Computed values

Calculations on W4Nb (space group R-3m) with r2SCAN meta-GGA yield a lowest q = 0 optical phonon frequency ν_opt (minus sign if imaginary) of 163.9 cm-1. With DFT (PBEsol), we obtain for BaAlGeH (space group P3m1) (at 4 GPa) a lowest q = 0 optical phonon frequency ν_opt (minus sign if imaginary) of 121.3 cm-1. Calculations on ScAuSn (space group P63/mmc) with DFT (PBEsol) yield a lowest q = 0 optical phonon frequency ν_opt (minus sign if imaginary) of -61.35 cm-1. Calculations on SrSi2 (space group R-3m) with DFT (PBE) yield a lowest q = 0 optical phonon frequency ν_opt (minus sign if imaginary) of 123.0 cm-1. Calculations on CuIrAl (space group Pmmm) with DFT (PBEsol) yield a lowest q = 0 optical phonon frequency ν_opt (minus sign if imaginary) of 88.50 cm-1. With PET-OMat-S (machine-learned potential), we obtain for half-Heusler TaCoSn (space group F-43m) a lowest q = 0 optical phonon frequency ν_opt (minus sign if imaginary) of 173.3 cm-1, a lattice thermal conductivity (κ_xx + κ_yy + κ_zz)/3 at room temperature of 18.64 W/m-K and an isotopically pure lattice thermal conductivity κ_pure at room temperature, averaged over x, y and z of 18.94 W/m-K. As measured, it has a thermal conductivity of 5.7 W/(m K) (300 K, less the electrons' part). With r2SCAN meta-GGA, we obtain for WMoCuAl5 (space group P4/mmm) a lowest q = 0 optical phonon frequency ν_opt (minus sign if imaginary) of 100.2 cm-1. With r2SCAN meta-GGA, we obtain for D022 VAl3 (space group I4/mmm) (-2.4% [110] uniaxial strain, lateral dimensions fixed) a lowest q = 0 optical phonon frequency ν_opt (minus sign if imaginary) of 234.6 cm-1. With r2SCAN meta-GGA, we obtain for TaSiC2 (space group P-4m2) a lowest q = 0 optical phonon frequency ν_opt (minus sign if imaginary) of 200.2 cm-1. With MACE-MPA-0 (machine-learned potential), we obtain for TiRuAl (space group I4mm) a lowest q = 0 optical phonon frequency ν_opt (minus sign if imaginary) of 157.4 cm-1. Calculations on Nowotny–Juza LiZnAs (-1% isotropic strain within the (001) plane) with DFT (PBEsol) yield a lowest q = 0 optical phonon frequency ν_opt (minus sign if imaginary) of 185.5 cm-1, a lattice thermal conductivity (κ_xx + κ_yy + κ_zz)/3 at room temperature of 7.388 W/m-K, an in-plane (⊥ c) lattice thermal conductivity at room temperature of 7.288 W/m-K, a phonon thermal conductivity along the c-axis at room temperature of 7.589 W/m-K and an isotopically pure lattice thermal conductivity κ_pure at room temperature, averaged over x, y and z of 7.567 W/m-K. With DFT-LDA, we obtain for ScInN2 (space group R-3m) a lowest q = 0 optical phonon frequency ν_opt (minus sign if imaginary) of 136.6 cm-1. Calculations on RuAl (space group P-6m2) with r2SCAN meta-GGA yield a lowest q = 0 optical phonon frequency ν_opt (minus sign if imaginary) of 235.4 cm-1, a phonon contribution to the basal-plane electrical resistivity at room temperature of 18.27 μΩ-cm, a ρ_ph(300 K) along c of 1.516 μΩ-cm, an electron-phonon coupling constant λ of 0.319 and a mean free path of electrons at room temperature of 18.49 nm. As measured, RuAl (Pm-3m) has a resistivity of 14.3 μΩ cm (polycrystal, 300 K, van der Pauw). With DFT (PBEsol), we obtain for CaGeO3 (space group R-3c) a lowest q = 0 optical phonon frequency ν_opt (minus sign if imaginary) of 50.44 cm-1. Calculations on AlBP2 (space group P-4m2) (-1.5% isotropic strain within the (110) plane) with DFT-LDA yield a lowest q = 0 optical phonon frequency ν_opt (minus sign if imaginary) of 183.5 cm-1. With MACE-MPA-0 (machine-learned potential), we obtain for CoPd2Fe (space group Cm) a lowest q = 0 optical phonon frequency ν_opt (minus sign if imaginary) of 94.08 cm-1. Calculations on CdHgSSe (space group P3m1) (-1% isotropic strain within the (0001) plane) with DFT (PBEsol) yield a lowest q = 0 optical phonon frequency ν_opt (minus sign if imaginary) of 27.08 cm-1. Calculations on ScGaAl2N4 (space group I-4) with PET-OMat-S (machine-learned potential) yield a lowest q = 0 optical phonon frequency ν_opt (minus sign if imaginary) of 218.9 cm-1, a lattice thermal conductivity (κ_xx + κ_yy + κ_zz)/3 at room temperature of 40.77 W/m-K, an in-plane (⊥ c) lattice thermal conductivity at room temperature of 43.30 W/m-K, a phonon thermal conductivity along the c-axis at room temperature of 35.71 W/m-K and an isotopically pure lattice thermal conductivity κ_pure at room temperature, averaged over x, y and z of 41.68 W/m-K. With rSCAN, we obtain for HfNiSi (space group F-43m) a lowest q = 0 optical phonon frequency ν_opt (minus sign if imaginary) of 247.1 cm-1. With SevenNet-l3i5+D3(BJ) (machine-learned potential), we obtain for 1T-SnSSe (+3% biaxial strain parallel to (0001), zero out-of-plane strain) a lowest q = 0 optical phonon frequency ν_opt (minus sign if imaginary) of 113.6 cm-1. Calculations on low quartz (SiO2) (pressurized to 2 GPa) with DFT (PBEsol) yield a lowest q = 0 optical phonon frequency ν_opt (minus sign if imaginary) of 130.4 cm-1, a lattice thermal conductivity (κ_xx + κ_yy + κ_zz)/3 at room temperature of 7.847 W/m-K, an in-plane (⊥ c) lattice thermal conductivity at room temperature of 5.635 W/m-K, a phonon thermal conductivity along the c-axis at room temperature of 12.27 W/m-K and an isotopically pure lattice thermal conductivity κ_pure at room temperature, averaged over x, y and z of 7.865 W/m-K. As measured, SiO2 (P3221) at ambient pressure has a thermal conductivity of 10.4 W/(m K) (along c, 300 K, TPRC recommended value from measurements). As measured, SiO2 (quartz, P3121) at ambient pressure has a thermal conductivity of 9 W/(m K) (typical rounded value) and a thermal conductivity of 6.69 W/(m K) (single crystal, in the basal plane, approximate value). Calculations on tetragonal BaO2 (space group I4/mmm) (+1.2% isotropic strain within the (001) plane) with DFT (PBEsol) yield a lowest q = 0 optical phonon frequency ν_opt (minus sign if imaginary) of 132.4 cm-1. With DFT (PBEsol), we obtain for ordered Hf0.25Zr0.75N (space group P4/mmm) a lowest q = 0 optical phonon frequency ν_opt (minus sign if imaginary) of 122.3 cm-1, a phonon contribution to the basal-plane electrical resistivity at room temperature of 11.56 μΩ-cm, a ρ_ph(300 K) along c of 12.89 μΩ-cm, an electron-phonon coupling constant λ of 0.682 and a mean free path of electrons at room temperature of 5.982 nm. With DFT (PBEsol), we obtain for Rh3Pt (space group P-6m2) a lowest q = 0 optical phonon frequency ν_opt (minus sign if imaginary) of 69.70 cm-1, a phonon contribution to the basal-plane electrical resistivity at room temperature of 13.14 μΩ-cm, a ρ_ph(300 K) along c of 10.36 μΩ-cm, an electron-phonon coupling constant λ of 0.523 and a mean free path of electrons at room temperature of 3.829 nm.